Computed values

| formula | symmetry | measured | functional | remark | formation energy [eV per atom] |
|---|---|---|---|---|---|
| ZnSiO$_{3}$ | R3c, no. 161 | ZnSiO3 (phase not stated): formation enthalpy -306.95 kcal/mol, or -2.6621 eV/atom (298 K) | RPA@r2SCAN | - | -2.35 |
| Ga$_{2}$CrPuO$_{8}$ | Cmmm, no. 65 | - | r2SCAN+U | - | -2.19 |
| Au<sub>3</sub>Rb<sub>2</sub>KCs<sub>3</sub>Br<sub>3</sub> | Cm | - | DFT (r2SCAN) | - | -1.18 |
| CsCoBr4 | I4122 | - | r2SCAN+U+rVV10 | - | -0.89 |
| Pb2MoO5 | C2/m | formation enthalpy -1274 kJ/mol (298.15 K, solution calorimetry) | DFT (r2SCAN) | - | -1.80 |
| Rb2BiInTe4 | I-42m | - | r2SCAN+rVV10 | - | -0.76 |
| Pb$_{2}$NiN$_{2}$ | Fmmm, no. 69 | - | hybrid DFT (HSE06) | - | 0.66 |
| InGa2Al3N6 | P3m1 | - | optB88-vdW | - | -1.02 |
| YMg$_{2}$GeN | P4/mmm, no. 123 | - | DFT (r2SCAN) | - | -0.92 |
| NaBa2O6Cl | Fm-3m | - | WC | doubtful: it includes the strain energy of another functional's geometry | -1.34 |
| V$_{2}$CrFe | Fm-3m, no. 225 | - | RPA@r2SCAN | - | -0.14 |
| Cs$_{2}$Cm$_{2}$O$_{5}$ | P-1, no. 2 | - | DFT (r2SCAN) | - | -2.44 |